DFT results

compound, theory, remark, volume [Å³ per atom], experimental value
AlB2-type chromium diboride, r²SCAN, doubtful, 7.9, volume = 7.82 Å³/atom (diffraction)